DFT results

- monoclinic Ba3VO3(BO3) (space group P21): r²SCAN+U volume 16 Å3/atom
- rhombohedral Ba3AgS3Cl (space group R3m): r²SCAN E_form -2.0 eV atom⁻¹
- trigonal HfWN (space group P3m1): PBEsol volume 13 Å3/atom
- cubic Sr2NiTiO6 (space group Fm-3m): r²SCAN+rVV10 density 5.68 g/cc, decomposition energy (negative if stable) 53 meV per atom, cohesive energy (E_coh) 5.80 eV atom⁻¹
- antifluorite Na2O, uniaxial [001] strain of -3%: PBEsol volume 14 Å3/atom [measured: unstrained Na2O (Fm-3m): volume = 14.25 Å³/atom (diffraction)]
- trigonal Li2PbF6 (space group P-31m): an optimally tuned hybrid (PBE-based) tuned short-range exact-exchange mixing parameter 39.1 %, second central moment of the Wannier function used in the tuning procedure 0.60 Å²
- hcp Y (space group P63/mmc): PBEsol second-order elastic constant C13 24.15 GPa, second-order elastic constant C33 83.40 GPa, second-order elastic constant C44 25.93 GPa, polycrystalline Poisson's ratio ν (Hill average) 0.239, polycrystalline P-wave velocity 4.061 km s⁻¹, polycrystalline transverse sound velocity 2.378 km s⁻¹ [measured: C13 = 20 GPa, C33 = 76.9 GPa (hexagonal, single crystal, 298 K, adiabatic), C44 = 24.31 GPa (hcp, single crystal, 300 K, adiabatic), Poisson's ratio = 0.244 (single crystal, Hill average of measured single-crystal constants), longitudinal speed of sound = 4.3 km/s, transverse speed of sound = 2420 m/s, or 2.42 km/s (α)]
- rhombohedral CdRhO3 (space group R-3): r²SCAN largest atomic magnetic moment 0.46 μ_B, μ0M 0.19 T, abs(P(EF)) 60 %, energy by which FM order is favored over the best competing order 5 meV per magnetic atom